Calculated properties

Compound, Space group, Case, Method, Remark, Result, measured
BLi3O3, R3m, -, DFT (PBE), -, magnetic moment 0.00 Bohr magnetons per atom, -
ε-FeSi, -, at 2 GPa, DFT (PBE), -, computed bandgap 0.15 eV, FeSi (P213) at ambient pressure: band gap 0.06 eV (electrical transport)
Bi2O2Se, I4/mmm, +2.25% biaxial strain in the (001) plane, DFT (PBEsol), without LO-TO splitting, top zone-centre optical mode 406 1/cm, -
TlIn(BO3)2, R-3, -, r2SCAN meta-GGA, -, computed bandgap 2.13 eV, -
Nb2ZrTiN4, P4mm, -, SevenNet-l3i5 (machine-learned potential), -, B_0 234 GPa, -
RbLuO2, R-3m, -, r2SCAN meta-GGA, without LO-TO splitting, top zone-centre optical mode 494 1/cm, -
GaLiO6Pd2, C2, -, r2SCAN meta-GGA, -, volume per atom 11.4 Å^3/atom, -
HgRuSc2, P4/mmm, -, r2SCAN meta-GGA, -, density ρ 8.62 g/cm³; E_compound − E_competing phases -24 meV/atom; E_coh 4.32 eV atom⁻¹; N(E_F) 0.46 per eV per atom, -
CsFeMnSe3, Ama2, -, r²SCAN+rVV10, -, E(lowest non-FM order) − E(FM) -360 meV per magnetic atom, -
AsH2Li, C2, -, r²SCAN+rVV10, -, density ρ 2.24 g/cm³; E_compound − E_competing phases 140 meV/atom; E_coh 2.48 eV atom⁻¹, -
IrRu, P4/mmm, on the lattice of NbIr, DFT-LDA, -, mean density of states in a window of roughly ±0.2 eV centred on E_F 1.102 states/eV per atom; avg. Fermi velocity v_F 6.006 10⁵ m/s, -
fcc Cu, -, -, r2SCAN meta-GGA, -, electron-phonon resistivity at 300 K 1.7 μΩ-cm, "resistivity 1.7 μΩ cm (fcc, bulk)"
BrF5, Cmc21, -, r²SCAN+rVV10, -, electric field gradient V_zz at the Br site -26.63 10²¹ V/m²; field-gradient asymmetry (V_xx − V_yy)/V_zz at the Br nucleus 0.10; ν_NQR(⁷⁹Br) 99.57 MHz; ⁷⁹Br nuclear quadrupole coupling constant 198.8 MHz, -
Fe2NiO6Sb, P1, -, r²SCAN+U, -, computed direct band gap 0.88 eV, -
FOPY2, P-3m1, -, r²SCAN+rVV10, -, volume per atom 17.1 Å^3/atom, -
NaPd3HgS2, R-3m, -, DFT (PBEsol), -, electron-phonon resistivity at 300 K 10.8 μΩ-cm, -